First-principles data

Calculations on monoclinic Sr2ScV2O9 (Pm) with r2SCAN+U yield a volume of 14.2 Å³ per atom.

With r2SCAN+U, we obtain for La2CuFeO6 (C2/m) a volume of 11.8 Å³ per atom.

Calculations on orthorhombic CaLaAgSe3 (Cmcm) with r2SCAN+rVV10 yield a volume of 26.0 Å³ per atom.

Calculations on C24H24MnN6O10 (P-1) with r2SCAN+rVV10 yield a volume of 9.3 Å³ per atom.

Calculations on tetragonal BeMgZn2S4 (P-42m) ((100)-plane biaxial strain: -1%) with MS1 yield a volume of 18.9 Å³ per atom.

Calculations on monoclinic LuInSi2O7 (C2) with r2SCAN yield a volume of 12.3 Å³ per atom.

Calculations on V6W5Mn (Immm) with r2SCAN yield a volume of 14.2 Å³ per atom.

Calculations on orthorhombic Rb2Pd(NO2)2Cl2 (Cmce) with r2SCAN yield a volume of 20.4 Å³ per atom. Measurements on it find a volume of 20.71 Å³/atom (diffraction).